## Ag2CrS2F in P-3m1
r²SCAN results
remark: without LO-TO splitting
maximum zone-center phonon frequency (no LO-TO splitting): 340 cm^-1

## Cs2PtS2 in Immm
PBEsol results
remark: without LO-TO splitting
maximum zone-center phonon frequency (no LO-TO splitting): 346 cm^-1

## ScTaS4 in P2/m
r²SCAN+rVV10 results
remark: has imaginary modes; without LO-TO splitting
maximum zone-center phonon frequency (no LO-TO splitting): 366 cm^-1

## Pb8SSe3Te4 in R-3m
r²SCAN results
remark: without LO-TO splitting
maximum zone-center phonon frequency (no LO-TO splitting): 147 cm^-1

## ZrTi2O6 in Cm, P = 5 GPa
r²SCAN results
remark: without LO-TO splitting
maximum zone-center phonon frequency (no LO-TO splitting): 826 cm^-1

## Mo2RhNi in Pmmm
MACE-MPA-0 (machine-learned potential) results
remark: without LO-TO splitting
maximum zone-center phonon frequency (no LO-TO splitting): 200 cm^-1

## KTlBa2Br6 in R3, same cell size and shape as KTlPb2Br6
PBEsol results
remark: without LO-TO splitting
maximum zone-center phonon frequency (no LO-TO splitting): 154 cm^-1

## Cd2Be2S3Se in Amm2, P = 7.5 GPa
PBEsol results
remark: without LO-TO splitting
maximum zone-center phonon frequency (no LO-TO splitting): 595 cm^-1

## beta-PbO2 in P42/mnm
PBEsol results
remark: without LO-TO splitting
maximum zone-center phonon frequency (no LO-TO splitting): 614 cm^-1
measured: highest zone-centre phonon 653 cm⁻¹ (Raman)

## Cs2KIrO6 in Fm-3m
r²SCAN results
remark: without LO-TO splitting
maximum zone-center phonon frequency (no LO-TO splitting): 790 cm^-1

## ZrPt2Si2 in I4/mmm
PBEsol results
remark: without LO-TO splitting
maximum zone-center phonon frequency (no LO-TO splitting): 551 cm^-1

## NbAu4 in I4/m
PBEsol results
remark: without LO-TO splitting
maximum zone-center phonon frequency (no LO-TO splitting): 166 cm^-1

## LaV3O9 in P21/m
r²SCAN results
remark: without LO-TO splitting
maximum zone-center phonon frequency (no LO-TO splitting): 994 cm^-1

## ZnSe in Fm-3m, (001) plane strained biaxially by +3%
r²SCAN results
remark: without LO-TO splitting
maximum zone-center phonon frequency (no LO-TO splitting): 121 cm^-1
measured: unstrained ZnSe (zinc blende, F-43m): highest zone-centre phonon 205 cm⁻¹ (powder, 300 K, Raman scattering)

## In2SnSTe2 in P3m1
r²SCAN results
remark: without LO-TO splitting
maximum zone-center phonon frequency (no LO-TO splitting): 172 cm^-1

## NaNi2In2 in C2/m
PBEsol results
remark: without LO-TO splitting
maximum zone-center phonon frequency (no LO-TO splitting): 283 cm^-1